First-principles data

compound  space group  system  method  remark  result  observed
C₆H₁₈I₆N₂Pb  P2₁/c  -  r2SCAN+rVV10  -  convex hull distance ΔE_hull 65 meV atom⁻¹; crystal binding energy relative to isolated atoms 3.61 eV per atom; theoretical density 3.46 g/cc; formation energy per atom including spin-orbit coupling -0.273 eV per atom  -
C₄Ni₁₃Y₄  Cmmm  -  DFT (r2SCAN)  -  E_f -0.3 eV per atom  -
CuLa₄Zn  P4/mmm  -  DFT (r2SCAN)  -  NN La–Cu separation 3.17 angstrom; NN La–Zn separation 3.21 angstrom  -
Hf6CrSb2  P-62m  -  DFT (r2SCAN)  -  unscreened plasma frequency 2.75 eV; RMS Fermi velocity 3.42 ×10⁵ m/s; λ × ρ0 23.3 ×10⁻¹⁶ Ω m²; minimum unscreened plasma frequency 1.68 eV; maximum plasma energy ħω_p 4.13 eV; ρλ along the most favorable axis 10.4 ×10⁻¹⁶ Ω m²  -
AsFeHf  P6̄2m  -  PET-OMat-S (machine-learned potential)  not the ground state  volume 15 Å³/atom  -
HI₂K  I4/mcm  (001)-plane biaxial strain: +3%  DFT (r2SCAN)  -  minimum optical phonon frequency ω_min at the Γ point (imaginary modes negative) 28.04 1/cm; direction-averaged optical dielectric constant 3.235; mean long-wavelength refractive index 1.799; Δn (ne − no) -0.248  -
BaSr2GaO4F  I4/mcm  neutral Ga vacancy, Ga-rich  DFT (r2SCAN)  -  formation energy 8.5 eV  -
K₂O₂₁S₆Sn  P3̄  O vacancy, 6g site at (0.18, 0.75, 0.47), under growth conditions most favorable to the defect  r2SCAN with HSE06 band edges  further charges may be stable  defect formation energy with EF halfway between the VBM and CBM 0.53 eV  -
ScV4Mn5  P4/mmm  -  DFT (r2SCAN)  -  L* value 74; redness (a*) 1; b* coordinate in CIELAB colour space 0.00; C* 1  -
F  C2/m  at 3 gigapascals  HSE06+D3  without LO-TO splitting  top zone-centre optical mode 1106 1/cm  -
strontium metaniobate (101) (P2₁/c)/sodium lutetium sulfide (0001) (R3̄m) heterostructure  -  -  r2SCAN+rVV10 with HSE06 band edges  -  valence-band offset (film minus the substrate) -3.20 eV; conduction-band offset (film minus the substrate) -1.94 eV  -
Sr2CoGe2O7  P-421m  -  PBE+U  -  unit cell dimension a 8.262 angstrom; lattice constant c 5.400 angstrom  a = 8.162, c = 5.31 Å (2.5 K, powder neutron diffraction)
Au₂NpSi₂  I4/mmm  (001)-oriented surface, top layer a half layer of Au, then Si  DFT (r2SCAN)  -  surface energy σ 1.2 J m⁻²  -
Br₆K₂RbSc  R3  -  rev-vdW-DF2  -  E_f -2.1 eV per atom  -
CaLaZn3  Cmcm  (001) surface, ending in CaLaZn3 over CaLaZn3  DFT (r2SCAN)  -  surface energy σ 1.0 J m⁻²  -
GaLa₃NiS₇  P6₃  -  DFT (r2SCAN)  -  calculated minimum direct energy gap 1.76 eV  -